With HSE06, we obtain for BaPd4O8 in R-3m a calculated least direct gap of 1.38 eV. With CHGNet 0.3.0 (machine-learned potential), we obtain for BaNi$_{2}$P$_{2}$ in I4/mmm, #139 (pressurized to 1.5 GPa) a lowest optical phonon at the zone centre (negative if imaginary) of 86.22 cm⁻¹. With rVV10, we obtain for CrBr2 in C2/m a density of 4.374 g/cm³, a mean distance to the nearest neighbour of 2.552 Å, a lattice constant a of 7.130 Å, a lattice constant b of 3.663 Å, a lattice constant c of 6.187 Å and a β of the conventional cell of 95.61 °. Experimentally, it has a density of 4.36 g/cm³ (monoclinic) and a = 7.129, b = 3.642, c = 6.258 Å (monoclinic ribbon-chain layered, distorted CdI2-type, single crystal, 300 K, single-crystal XRD, on the paper's own axes). With HSE06, we obtain for RbMnBr3 in P63/mmc an electronic permittivity of 3.18, a refractive index of 1.78, a birefringence of 0.049, a reflectance below the gap of 0.079 and an electronic polarisability of 15.4 Å³ per formula unit. Calculations on Mg$_{2}$CdTeSe$_{2}$ in Cmc2$_{1}$, #36 with r2SCAN+rVV10 yield a distance to the next valence band of 0.00 eV. With r2SCAN, we obtain for Ti$_{6}$Co$_{5}$Pt in Immm, #71 an electrons per atom (filled shells, Ti 3d) of 2.9, a band centre from the Fermi level (filled shells, Ti 3d) of -2.34 eV, an electrons per atom (filled shells, Co 3d) of 7.8, a band centre from the Fermi level (filled shells, Co 3d) of -2.70 eV, an electrons per atom (filled shells, Pt 5d) of 8.8 and a band centre from the Fermi level (filled shells, Pt 5d) of -4.90 eV. Calculations on holes in Ag3Bi3SnSe8 in R-3m with HSE06+SOC yield a Seebeck coefficient at 900 K (doping 1e+18 per cm³) of 103 μV/K, a Seebeck coefficient at 900 K (doping 1e+19 per cm³) of 270 μV/K, a Seebeck coefficient at 900 K (doping 1e+20 per cm³) of 294 μV/K and a Seebeck coefficient at 900 K (doping 1e+21 per cm³) of 135 μV/K. Calculations on Ca$_{2}$RuCu$_{3}$Ge$_{4}$ in P$\bar{4}$m2, #115 with r2SCAN yield an electrons per atom (filled shells, Ge 4p) of 3.3 and a band centre from the Fermi level (filled shells, Ge 4p) of -3.37 eV. With r2SCAN, we obtain for Hf$_{3}$Zr$_{2}$Sn in Cmmm, #65 a states at Fermi level with spin-orbit coupling of 0.66 per eV per atom. Calculations on MgLa$_{2}$TiO$_{6}$ in R$\bar{3}$, #148 with PBEsol yield a lowest optical phonon at the zone centre (negative if imaginary) of -50.90 cm⁻¹, a mean electronic relative permittivity of 5.300, a long-wavelength refractive index (mean over directions) of 2.302 and a birefringence (extraordinary less ordinary index) of -0.068. With r2SCAN+rVV10, we obtain for Li2BaSnS4 in I-42m a volume of 24 Å³ per atom. With r2SCAN, we obtain for Y$_{2}$CuS in Cmcm, #63 a calculated band gap of 0.0 eV. With r2SCAN, we obtain for Cs$_{2}$AcPuO$_{6}$ in Fm$\bar{3}$m, #225 an electron effective mass of 28.00 electron masses. With r2SCAN, we obtain for SrAl2O(BO3)2 in R-3c a strongest Raman line of 361 cm-1, a strongest Raman line percent of area of 32, a strongest Raman line efficiency of 10 ×10⁻⁹ per cm per sr, a total Raman efficiency of 32 ×10⁻⁹ per cm per sr and a mean electronic permittivity of 2.36. Calculations on K$_{3}$AuC$_{4}$N$_{4}$ in R3c, #161 with r2SCAN+D3(BJ)-ATM yield a formation energy of -0.3 eV per atom. With r2SCAN, we obtain for LaPtAgAl$_{2}$ in P4/nmm, #129 a mean Bader basin volume (La) of 22.2 Å³, a mean Bader basin volume (Pt) of 34.7 Å³, a mean Bader basin volume (Ag) of 25.4 Å³ and a mean Bader basin volume (Al) of 9.9 Å³. With r2SCAN, we obtain for RhPd$_{3}$B$_{2}$ in Pm, #6 a field gradient Vzz (Rh) of 1.44 ×10²¹ V/m² and a field gradient's asymmetry (Rh) of 0.42. With HSE06, we obtain for an O substitutional on F (O$_\text{F}$) in SrCaNF in R3m, #160 (remark: further charges may be stable) a transition level above valence band (0/-1) of 0.53 eV and a transition level below conduction band (0/-1) of 2.33 eV. Calculations on MgRh$_{2}$In in Fm$\bar{3}$m, #225 with r2SCAN (remark: without LO-TO splitting) yield a highest zone-center phonon of 283 cm⁻¹. Calculations on Na$_{3}$PuI$_{6}$ in C2, #5 with r2SCAN+U yield a mean Bader charge (Na) of 0.87 e, a mean Bader charge (Pu) of 1.81 e and a mean Bader charge (I) of -0.74 e. Calculations on Li$_{3}$Fe$_{3}$O$_{8}$ in C2/m, #12 with r2SCAN+U yield a formation energy of -1.6 eV per atom. With r2SCAN, we obtain for La$_{3}$Cu$_{4}$Ga$_{4}$ in Immm, #71 a resistivity times mean free path along worst axis of 26.2 ×10⁻¹⁶ Ω m². Calculations on MgRhPdSn in F$\bar{4}$3m, #216 with r2SCAN yield an elastic constant (C11) of 151 GPa, an elastic constant (C12) of 142 GPa and an elastic constant (C44) of 79.8 GPa. With r2SCAN+U, we obtain for Mg$_{30}$FeVO$_{32}$ in P4/mmm, #123 (remark: without scattering by spins) a lattice thermal conductivity along a at 300 K by the Boltzmann equation in r2SCAN+U of 28.13 W/(m K), a lattice thermal conductivity along b at 300 K by the Boltzmann equation in r2SCAN+U of 28.13 W/(m K), a lattice thermal conductivity along c at 300 K by the Boltzmann equation in r2SCAN+U of 28.01 W/(m K), a lattice thermal conductivity in its best direction at 300 K by the Boltzmann equation in r2SCAN+U of 28.13 W/(m K) and a mean lattice thermal conductivity with one isotope of each element at 300 K by the Boltzmann equation in r2SCAN+U of 29.12 W/(m K).